MgFeMoO4 (space group Imma, orthorhombic), double counting: following, kelvin: 600; PBEsol+DMFT at 600 K, paramagnetic; paramagnetic DFT+DMFT gap 1.0 eV; DMFT long-time local moment along one axis in the paramagnetic state, maximum over sites 4.8 Bohr magnetons; largest equal-time local moment along one axis in DMFT 4.78 Bohr magnetons
Ca3CdS4 (space group Pm-3m, cubic); r²SCAN+rVV10; mass density 3.38 g/cm³; energy relative to competing phases 29 meV/atom; E_coh 4.57 eV/atom
tetragonal molybdenum monoboride, spin-paired calculation; r²SCAN; mass density 8.61 g/cm³; E_coh 6.44 eV/atom; total density of states (TDOS) at E_F 0.31 per eV per atom [experiment: MoB (tetragonal, I41/amd): density = 8.77 g/cm³ (X-ray density)]
hexagonal YPdAl (space group P-62m); r²SCAN; heat of formation -0.9 eV/atom
half-Heusler LiGaSi; r²SCAN; average volume per atom 17 Å3/atom [experiment: volume = 18.83 Å³/atom (diffraction)]
alpha-Zr2N2S, +1.5% isotropic strain within the (0001) plane; HSE06@PBE; theoretical E_gap 1.7 eV [experiment: Zr2N2S (P63/mmc): optical gap = 2.9 eV (film, nanostructure, 99 nm, ellipsometry)]
VWCS (space group R3m); GGA-PBEsol; elastic tensor component C13 181.8 GPa; elastic tensor component C33 358.0 GPa; elastic tensor component C44 69.45 GPa; polarization-averaged intraband plasma energy 5.468 eV; ħω_p,ab 5.292 eV; Drude plasma energy ħω_p along the c axis 5.805 eV
ScTiBeSi2 (space group Cmcm, orthorhombic); r²SCAN; mass density 3.53 g/cm³; E_coh 5.01 eV/atom; total density of states (TDOS) at E_F 0.47 per eV per atom
TlIF (space group C2/m, monoclinic); r²SCAN; ε_∞ (r2SCAN) 4.16
NaCr2H5 (space group I4mm, tetragonal); r²SCAN; largest atomic magnetic moment 2.30 Bohr magnetons; J_s 0.00 T; absolute DOS spin polarization at E_F 0.0 %; energy by which FM order is favored over the best competing order -317.5 meV per magnetic atom
titanium diboride (space group P6/mmm, hexagonal), constrained to the MgB2 lattice; r²SCAN; phonon resistivity ρ_ph perpendicular to c at T = 300 K 9.535 μΩ·cm; 300 K lattice-scattering resistivity along c 10.95 μΩ·cm; e-ph coupling constant 0.135; mean free path l_e of conduction electrons at 300 K 25.70 nm [experiment: unstrained TiB2 (P6/mmm): resistivity = 9 μΩ cm (298 K, probably sintered sample), resistivity = 6.5 μΩ cm (single crystal, along c, 293 K)]
CsPd2Bi2 (space group I4/mmm); r²SCAN+rVV10; average volume per atom 30 Å3/atom
Te3O5F2 (space group P21, monoclinic); r²SCAN+rVV10 (remark: without LO-TO splitting); top zone-centre optical mode 803 cm^-1
cubic PbZrO3 (space group Pm-3m); GGA-PBE; G_VRH 78.79 GPa; VRH Young's modulus 202.5 GPa; elastic tensor component C11 295.4 GPa; elastic tensor component C12 87.78 GPa; elastic tensor component C44 65.45 GPa [experiment: C11 = 180 GPa (cubic perovskite, single crystal, paraelectric phase, just above Tc, slightly clamped, Brillouin light scattering), C44 = 62.6 GPa (cubic perovskite, single crystal, paraelectric phase, close to the antiferroelectric transition temperature, Brillouin light scattering)]
sphalerite (zinc sulphide), (110) surface, 9.5 Å thin film; PET-OMAD-S (machine-learned potential); specific surface energy 0.5 J/m^2
Li2TlBO3 (space group Pmmn, orthorhombic); r²SCAN; heat of formation -2.0 eV/atom
Tl4GeS4 (space group Cc); r²SCAN; net spin moment 0.0 μ_B/atom
BaZnOTe (space group R3m); HSE; average volume per atom 26 Å3/atom
LaAsTe (space group Pnma, orthorhombic); r²SCAN; mass density 6.55 g/cm³; energy relative to competing phases -47 meV/atom
antifluorite Li2Te (space group Fm-3m); GGA-PBEsol; bulk elastic modulus 27 GPa
Lu2O2Te (space group P-3m1, trigonal); r²SCAN; average volume per atom 18 Å3/atom
LiAlAs2O7 (space group C2, monoclinic); HSE; heat of formation -1.9 eV/atom
magnesium sulfide (space group P42/mnm, tetragonal); GGA-PBE; mass density 1.94 g/cm³; energy relative to competing phases 29 meV/atom; E_coh 3.69 eV/atom [experiment: MgS (Fm-3m): density = 2.66 g/cm³ (calculated from X-ray cell), cohesive energy = 4 eV per atom (from formation heats)]
In2AlSbAs2 (space group I-4m2, tetragonal); GGA-PBEsol; average volume per atom 28 Å3/atom